Simulation summary

crystal & symmetry & method & cell volume per atom [Å^3/atom] & experimental value \\
\hline
Sr2Ta2O7 & Cmcm & GGA-PBEsol & 14 & Sr2Ta2O7 (Cmc21): volume 13.84 Å³/atom (diffraction) \\
RbLiMnTe2 & I-4m2 & r2SCAN+rVV10 & 30 & - \\